{"formula": "Mg2PtCu", "sg": "Fm-3m, no. 225", "xc": "r2SCAN", "logarithmic mean energy of the phonons that couple in r2SCAN [meV]": 9.9, "product of λ and the phonons' mean square energy in r2SCAN [meV²]": 80}
{"formula": "RaHfN2", "sg": "P4/nmm, no. 129", "xc": "r2SCAN", "density [g/cm³]": 9.58, "energy above competing phases [meV/atom]": -124, "cohesive energy [eV/atom]": 5.81}
{"formula": "Li2AuTl", "sg": "F-43m, no. 216", "xc": "PET-OMAD-S (machine-learned potential)", "volume [Å³ per atom]": 17.4, "measured": "volume = 17.56 Å³/atom (diffraction)"}
{"formula": "KYO2", "sg": "R-3m, no. 166", "xc": "r2SCAN+rVV10", "density [g/cm³]": 4.20, "energy above competing phases [meV/atom]": -154, "cohesive energy [eV/atom]": 5.81}
{"formula": "Li2MnIrO6", "sg": "R3, no. 146", "xc": "a learned potential, which relaxed it where DFT didn't", "volume, as a learned potential alone relaxes it [Å³ per atom]": 9.14, "formation energy, as a learned potential alone relaxes it [eV per atom]": -1.470, "energy above rivals, as a learned potential alone relaxes it [meV per atom]": 132}
{"formula": "TaRuGe", "sg": "P4/nmm, no. 129", "xc": "PBEsol", "remark": "without LO-TO splitting", "highest zone-center phonon [cm⁻¹]": 273}
{"formula": "ThICl3", "sg": "I212121, no. 24", "xc": "r2SCAN+rVV10", "density [g/cm³]": 4.78, "energy above competing phases [meV/atom]": 50, "cohesive energy [eV/atom]": 4.59}
{"formula": "Ti2NbCN2", "sg": "P3m1, no. 156", "xc": "PBEsol", "density [g/cm³]": 6.388, "mean distance to the nearest neighbour [Å]": 2.124, "lattice constant a [Å]": 3.037, "lattice constant c [Å]": 7.442, "mean distance from the Nb site to its 6 nearest neighbours [Å]": 2.194}
{"formula": "NiZnSn8", "sg": "C222, no. 21", "case": "(100) facet, t_film = 9.7 Å", "xc": "PBE", "work function [eV]": 4.24}
{"formula": "chalcopyrite CuGaS2", "xc": "r2SCAN", "electronic permittivity by r2SCAN": 7.43, "measured": "electronic permittivity = 6.15 (298 K)"}
{"formula": "NaN3", "sg": "R-3m, no. 166", "xc": "PET-OMAD-S (machine-learned potential)", "lowest optical phonon at the zone centre (negative if imaginary) [cm⁻¹]": 119.7}
{"formula": "In2Bi", "sg": "P63/mmc, no. 194", "xc": "PBEsol, harmonic", "lowest optical phonon at Γ (negative if imaginary) by PBEsol [cm⁻¹]": -10, "highest phonon at Γ without the LO shift by PBEsol [cm⁻¹]": 101, "lowest phonon among the waves that double the cell (negative if imaginary) by PBEsol [cm⁻¹]": -7, "most imaginary phonon (negative, or 0 if there is none) by PBEsol [cm⁻¹]": -10, "top of the phonon spectrum by PBEsol [cm⁻¹]": 111}